Within r²SCAN, SrBiO2I in Cmcm is found to have a stiffness matrix element C11 of 101 GPa, a stiffness matrix element C12 of 20.5 GPa, a stiffness matrix element C13 of 25.0 GPa, a stiffness matrix element C22 of 45.1 GPa, a stiffness matrix element C23 of 23.5 GPa and a stiffness matrix element C33 of 124 GPa. Tb2OSeF2 in P63/m was studied in r²SCAN, where its rms vibrational amplitude of terbium in the c direction at 298 K equals 0.064 angstrom, its rms thermal displacement of Tb atoms normal to the c axis at 298 K equals 0.069 angstrom, its rms vibrational amplitude of oxygen in the c direction at 298 K equals 0.073 angstrom, its rms thermal displacement of O atoms normal to the c axis at 298 K equals 0.074 angstrom, its rms vibrational amplitude of selenium in the c direction at 298 K equals 0.076 angstrom and its rms thermal displacement of Se atoms normal to the c axis at 298 K equals 0.077 angstrom. Within an estimate of Ce³⁺'s light (r²SCAN+U ΔSCF and a learned potential's force constants), the cesium sodium gadolinium chloride Cs2NaGdCl6 in Fm-3m is found to have an estimated ΔE_Stokes(Ce³⁺) of 0.13 eV and a predicted full width at half maximum of each of the two Ce³⁺ emission sub-bands at 300 K of 140 meV. Within DFT-LDA, a two-dimensional crystal of CaTlSCl (bilayer, parallel stacking, Tl over Ca) (remark: doubtful) is found to have an EA of 6.13 eV.